* BaHfN2 (space group P4/nmm), S_{N} defect, 2c site at fractional coordinates (0.25, 0.25, 0.68), growth optimized for forming this defect: r2SCAN with HSE06 band edges (remark: further charges may be stable) formation energy in the 0 charge state with the Fermi level at the valence band maximum 2.05 eV
* NbVO4 (space group C2/m): r2SCAN+U density ρ 4.49 g cm⁻³, energy relative to the most stable decomposition products -39 meV per atom
* Nb3W(PO4)6 (space group R3): r2SCAN+U Curie point 3.0 K, MFA critical temperature Tc 3.8 K, Weiss temperature 3.8 K, magnon bandwidth W 0.91 meV
* Ca2CoSbO6 (space group P21/m): HSE06 computed minimum vertical gap between the valence and conduction bands 3.09 eV, computed Eg (with SOC) 3.08 eV
* La4GeTe3 (space group Cmmm): r²SCAN total magnetic moment per atom 0.00 μB/atom
* Nb3Ru4In (space group R-3m), (0001) biaxial strain, ε = -0.75%: r²SCAN out-of-plane strain normal to (0001) 0.739 %
* C2H18F6N8O2Si (space group P-1): r2SCAN+rVV10 electron occupation of the 2p subshell per nitrogen atom 4.0, band center ε_2p − E_VBM of occupied N states -4.71 eV, electron occupation of the 1s subshell per hydrogen atom 0.4, band center ε_1s − E_VBM of occupied H states -7.16 eV, electron occupation of the 2p subshell per fluorine atom 5.6, band center ε_2p − E_VBM of occupied F states -4.06 eV
* SrCoOsO6 (space group P312): HSE06 largest unsigned sphere-projected magnetic moment among osmium sites 0.44 μ_B
* Na4HgAs2 (space group R-3m), evaluated at temperature T = 300 K: r2SCAN+rVV10 lattice heat conductivity 1.9 W/(m K), phonon thermal conductivity of the isotopically pure crystal 1.9 W/(m K), lattice thermal conductivity of a polycrystal with 100 nm grains 1.4 W/(m K), lattice thermal diffusivity (D_lat) 1.3 mm²/s, volumetric heat capacity at constant volume 1.44 MJ/(m³ K), heat-capacity-weighted relative anharmonic linewidth (% of phonon frequency) 3.3
* KAgO (space group P4/nmm): PBEsol mean atomic volume 16.8 Å^3/atom [measured: KAgO (I-4m2): volume = 22.20 Å³/atom (diffraction)]
* BaPd4BiAs2 (space group P4/mmm): r²SCAN first-neighbor distance r(Pd–As) 2.47 Å, first-neighbor distance r(Pd–Bi) 2.81 Å, first-neighbor distance r(Ba–As) 3.54 Å
* Bi3InTe6 (space group R3m), temperature: 300, bands: hse06: Boltzmann transport with scattering in proportion to the density of states (r2SCAN's bands fitted to HSE06's, with spin-orbit coupling) Seebeck coefficient α (no doping, 300 K, 1/τ ∝ DOS) -115 μV/K
* Rb2VOF5 (space group I4mm): r²SCAN hole eff. mass (ab plane) 26 m0, hole effective mass along the c axis 14 m0
* YB (space group Pnma): r²SCAN 11 component of the elastic stiffness tensor in Voigt notation 136 GPa, 12 component of the elastic stiffness tensor in Voigt notation 39.9 GPa, 13 component of the elastic stiffness tensor in Voigt notation 55.9 GPa, 22 component of the elastic stiffness tensor in Voigt notation 240 GPa, 23 component of the elastic stiffness tensor in Voigt notation 20.3 GPa, 33 component of the elastic stiffness tensor in Voigt notation 159 GPa
* Ba7Bi3N2 (space group Cmmm): r2SCAN+rVV10 first-neighbor distance r(Ba–N) 2.58 Å, first-neighbor distance r(Ba–Bi) 3.58 Å
* HfCoP (space group Pnma), holes: HSE06 with spin–orbit coupling S (900 K, doping 1e+18 cm⁻³) -39 μV/K, S (900 K, doping 1e+19 cm⁻³) -39 μV/K, S (900 K, doping 1e+20 cm⁻³) -31 μV/K, S (900 K, doping 1e+21 cm⁻³) 42 μV/K
* D03 triiron aluminide: r²SCAN (remark: doubtful: it includes the strain energy of another functional's geometry) heat of formation -0.13 eV/atom [measured: formation enthalpy = -78 kJ/mol (assessed experimental data)]
* Zr5TaSi4 (space group P4/m): r²SCAN mean on-site interatomic force constant (IFC) for Zr 190 N/m, mean on-site interatomic force constant (IFC) for Ta 179 N/m, mean on-site interatomic force constant (IFC) for Si 179 N/m
* Tl3Mg2CoF9 (space group P-3m1): HSE06 computed minimum vertical gap between the valence and conduction bands 5.01 eV, computed Eg (with SOC) 5.00 eV
* RbTi2Br9 (space group P2/c), O_{Br} defect, Wyckoff 2f, x = 0.5, y = 0.46, z = 0.25: r2SCAN+rVV10 with HSE06 band edges PL FWHM (300 K, electron capture, initial charge 0) 0.47 eV
* CoRhSi (space group Pnma): r²SCAN total magnetic moment per atom 0.46 μB/atom
* CaPd2P2 (space group P4/nmm): r²SCAN Vzz at the Ca nucleus 0.25 ×10²¹ V/m², quadrupole asymmetry parameter for calcium 0.00, size of the Ca NMR quadrupolar coupling CQ 0.252 MHz, highest pure quadrupole resonance frequency of calcium 0.054 MHz
* ScIr3Ge7 (space group R-3c): r²SCAN Sc 3d partial density of states at the Fermi level per eV per Sc atom 0.19, Ir 5d partial density of states at the Fermi level per eV per Ir atom 0.080, Ge 4s partial density of states at the Fermi level per eV per Ge atom 0.016, Ge 4p partial density of states at the Fermi level per eV per Ge atom 0.040
* Ti2Se3 (space group R-3c): r²SCAN 11 component of the elastic stiffness tensor in Voigt notation 133 GPa, 12 component of the elastic stiffness tensor in Voigt notation 48.0 GPa, 13 component of the elastic stiffness tensor in Voigt notation 63.3 GPa, 33 component of the elastic stiffness tensor in Voigt notation 140 GPa, 44 component of the elastic stiffness tensor in Voigt notation 59.7 GPa, 14 component of the elastic stiffness tensor in Voigt notation -9.4 GPa